Calculated properties

compound & space group & system & experiment & theory & remark & result \\
\hline
Hf$_{4}$ZrN$_{6}$ & Cmcm & - & - & r2SCAN & - & ε$_{1}$ at 633 nm 1.7; imaginary part of the relative permittivity at 633 nm 2.4 \\
CaAl & Pbcm & - & - & r2SCAN & - & average Bader volume of Ca 16.3 Å3; average Bader volume of Al 35.5 Å3 \\
Sm$_{3}$CuSnS$_{7}$ & P6$_{3}$ & - & - & r2SCAN & signs depend on the cell's orientation & piezoelectric stress constant (e$_{14}$) 0.05 C/m²; piezoelectric stress constant (e$_{15}$) 0.16 C/m²; piezoelectric stress constant (e$_{31}$) 0.17 C/m²; piezoelectric stress constant (e$_{33}$) -1.12 C/m² \\
YTa$_{3}$O$_{9}$ & P2$_{1}$/m & - & - & r2SCAN & - & average Y Bader charge 2.31 e; average Ta Bader charge 3.04 e; average O Bader charge -1.27 e \\
Sr$_{4}$FeOsO$_{8}$ & Cmmm & - & - & r2SCAN+U & - & net magnetization 0.0 μB per atom \\
CuS$_{2}$O$_{7}$ & P$\bar{1}$ & - & - & r2SCAN & - & ΔE to next VB (same spin) 0.01 eV \\
ordered Ca$_{5}$Ge$_{2.25}$Si$_{0.75}$O$_{11}$ & P1 & - & - & r2SCAN & - & E above hull 12 meV atom⁻¹; cohesive energy (E$_{coh}$) 5.70 eV per atom; calculated density 3.65 g/cm^3 \\
InAl$_{3}$AsBi$_{3}$ & R3m & - & - & rev-vdW-DF2 & - & theoretical band-gap energy 0.0 eV \\
Ca3Co2Ga7 & Cmmm & - & - & r2SCAN & - & partial DOS of Ca 3d states at E$_{F}$ per eV and Ca atom 0.27; partial DOS of Co 3d states at E$_{F}$ per eV and Co atom 0.72; partial DOS of Ga 4s states at E$_{F}$ per eV and Ga atom 0.033; partial DOS of Ga 4p states at E$_{F}$ per eV and Ga atom 0.21 \\
NiAu$_{4}$Zn$_{3}$ & P4/mmm & - & - & r2SCAN & - & V/N 15 Å³/atom \\
digallium pentatelluride & I4/m & Ge$_\text{Te}$ (4-fold site), 1 in 20 & Ga2Te5 (I4/m): smallest direct gap 1.36 eV (film, optical absorption corrected for scattering) & HSE06 & - & theoretical maximum gap around the Fermi energy 1.406 eV; theoretical gap between the highest occupied and lowest unoccupied levels 1.406 eV \\
ferroelectric KDP (potassium dihydrogen phosphate) & - & - & KH2PO4 (tetragonal paraelectric, I-42d): band gap 7.6 eV & r2SCAN+SOC & - & bandgap (r2SCAN, SOC included) 6.27 eV \\